First-principles data

* B2 Bi1 F1 O4 (P3₂, no. 145): r2SCAN number of 2p electrons per oxygen atom in filled states 4.9, oxygen 2p band centre (filled states only, valence band top at zero) -3.11 eV, number of 2p electrons per fluorine atom in filled states 5.6, fluorine 2p band centre (filled states only, valence band top at zero) -3.92 eV
* Be4 Na10 O17 Si4 (P4̄3m, no. 215): r2SCAN (remark: signs depend on the cell's orientation) NLO coefficient d14 -0.27 pm/V
* Ag1 Ga4 Pd3 Y2 (P4̄m2, no. 115): r2SCAN principal EFG component Vzz at the Y site 4.64 ×10²¹ V/m², yttrium electric field gradient (EFG) asymmetry parameter 0.04, principal EFG component Vzz at the Ag site 1.31 ×10²¹ V/m², silver electric field gradient (EFG) asymmetry parameter 0.00
* Pt2 Se7 Te1 Zr2 (P3m1, no. 156): PBEsol+SOC calculated Eg 0.00 eV
* Al1 As1 Ga3 N3 (P3m1, no. 156): HSE06 lowest optical phonon frequency at Γ (imaginary shown as negative) 64.16 cm-1
* Be1 Ge2 La1 (Cmcm, no. 63): r2SCAN reflectivity at 450 nm 53 %, reflectivity at 550 nm 53 %, reflectivity at 633 nm 54 %, reflectivity at 650 nm 54 %
* InSiTe3 (P-31m), O on Te's site: r2SCAN+rVV10 with HSE06 band edges 0–0 transition energy for hole capture starting from charge state +1 0.52 eV, lattice relaxation energy for hole capture by the +1 charge state 0.63 eV, ⟨ħω⟩ (h⁺ capture, initial q = +1) 5 meV, lower bound on the HR factor for hole capture at charge +1 136.8, classical hole capture barrier (q = +1) 0.00 eV
* Ag1 Hf1 S4 Sc1 (Imma, no. 74): HSE06 atomic volume 21.9 Å³/atom
* CsK2Au3 (P4/mmm): r2SCAN energy above the convex hull 29 meV per atom, cohesive energy Ec 2.43 eV per atom, crystal density 6.76 g/cm3, DFT+SOC formation energy -0.260 eV per atom
* K3La3PaS8 (R-3m): r2SCAN+rVV10 principal EFG component Vzz at the K site -1.24 ×10²¹ V/m², potassium electric field gradient (EFG) asymmetry parameter 0.06, absolute value of the nuclear quadrupole coupling constant of potassium 1.80 MHz, K NQR frequency ν_NQR (highest line) 0.903 MHz, principal EFG component Vzz at the La site 7.81 ×10²¹ V/m², lanthanum electric field gradient (EFG) asymmetry parameter 0.25
* Ho2 Rb3 Te6 Tm1 (C2/m, no. 12): r2SCAN+rVV10 electron effective mass along b 0.41 mₑ, me*[100] 0.41 mₑ, out-of-plane (⊥ ab) electron effective mass m* 0.71 mₑ
* Ba1 Li1 Se3 U1 (P2₁/m, no. 11): r2SCAN+rVV10 mean net atomic charge of Li from Bader analysis 0.86 e, mean net atomic charge of Ba from Bader analysis 1.45 e, mean net atomic charge of U from Bader analysis 1.82 e, mean net atomic charge of Se from Bader analysis -1.38 e
* cadmium gallium sulfide (P4̄2m, no. 111): PBEsol lowest optical phonon frequency at Γ (imaginary shown as negative) 70.54 cm-1, ε∞ (isotropic average) 6.114, zero-frequency electronic refractive index (directional average) 2.473, ne − no -0.045; vs lab value: CdGa2S4 (I-4): refractive index = 2.3 (in the basal plane); CdGa2S4 (I-4): electronic permittivity = 6.2 (along c, 300 K)
* melt-quenched amorphous As₁₈Sb₂₄Se₅₈: r2SCAN+rVV10 (remark: a learned potential made the glass) electronic contribution to the dielectric constant 9.69, total static dielectric constant 23.9
* Bi1 Ge1 Rb1 S4 (P2₁/c, no. 14): r2SCAN+rVV10 shifted to the HSE06 gap calculated absorption onset energy minus bandgap 0.32 eV, E_onset (direct absorption, α = 10/μm) 3.41 eV, optical absorption coefficient for vertical transitions at a wavelength of 589 nm 0.00 per μm, photovoltaic efficiency limit of a 0.5 μm film from direct optical transitions 5.8 %
* La1 Rb1 Se4 Si1 (P2₁/m, no. 11): HSE06 calculated minimum direct energy gap 3.04 eV, calculated Eg (with SOC) 2.84 eV